Calculated properties

| crystal | symmetry | system | experimental value | theory | atomic volume [Å³/atom] |
|---|---|---|---|---|---|
| MgCu4Sn | F-43m | -1% biaxial strain in the (001) plane | - | r2SCAN+rVV10 | 14 |
| orthorhombic VTiHfN4 | Cmc21 | - | - | HSE06 | 10 |
| Ca2ScAlO | P4/mmm | - | - | r2SCAN | 20 |
| WFePt2 | P4/mmm | - | - | PBEsol | 14 |
| monoclinic Cu2SrSb2 | C2/m | - | - | r2SCAN | 23 |
| hexagonal LaTeF | P-6m2 | - | - | r2SCAN | 24 |
| trigonal Al2SrGeO6 | P312 | - | - | r2SCAN | 12 |
| orthorhombic GaCuPd4 | Cmmm | - | - | r2SCAN | 14 |
| Zr3W2 | I4/mmm | - | - | PET-OMat-S (machine-learned potential) | 20 |
| orthorhombic AuCdCsS2 | Cmme | - | volume 27.93 Å³/atom (diffraction) | r2SCAN | 29 |
| hexagonal GaInSe3 | P61 | - | - | r2SCAN+rVV10 | 27 |
| K2PdBr4 | P4/mmm | - | volume 33.79 Å³/atom (diffraction) | r2SCAN+rVV10 | 33 |